Simulation summary

When LiScGe [P-62m] is calculated with r²SCAN, the crystallographic density D_x is 3.95 g/cc, the formation energy with respect to competing phases is -57 meV/atom, the cohesive energy of the solid is 3.90 eV atom⁻¹ and the Fermi-level density of states is 0.08 per eV per atom.
We ran PBEsol on ScInGaN₃ [P3m1] ((0001) plane strained biaxially by +2.25%, remaining dimensions unchanged) and found that its average nearest-neighbor distance is 2.238 Å, its shortest Ga–neighbor distance in the first coordination shell is 2.202 Å and its longest Ga–X distance (X = first-shell neighbor) is 2.215 Å.
We ran r2SCAN+D4 on MoSeS (molybdenum sulfide selenide) [R3̄m] and found that its exfoliation energy (E_exf) is 19.8 meV/Å².
We ran r²SCAN on AgCrSe₂ (silver chromium diselenide) [R3̄m] and found that its atomic volume is 20 A^3/atom. As measured, AgCrSe2 (R3m) has a volume of 20.66 Å³/atom (4 K, diffraction).
We ran r²SCAN on Mn₃IrSi [P2₁3] and found that its crystallographic density D_x is 9.20 g/cc, its cohesive energy of the solid is 4.78 eV atom⁻¹ and its Fermi-level density of states is 0.43 per eV per atom.
When LiZnPS₄ (lithium zinc thiophosphate) [I4̄] is calculated with PET-MAD-S 1.6+D3(BJ) (machine-learned potential), the atomic volume is 21 A^3/atom. Measurements on LiZnPS4 (I-4) find a volume of 20.96 Å³/atom (diffraction).
When K2CdSnO4 [C2] is calculated with r2SCAN with spin-orbit coupling, the CB-edge spin splitting Δ_c from r2SCAN is 0.000 meV, the valence-band-edge spin splitting calculated with r²SCAN is 0.000 meV, the α_R (CBM, r2SCAN) is 0.02 eV Å, the α_R (VBM, r2SCAN) is 0.02 eV Å and the ΔE_valley (VBM, r2SCAN) is 0.000 meV.
We ran r²SCAN on Ca₂FeN₂ [C2/m] and found that its theoretical E_g is 0.6 eV.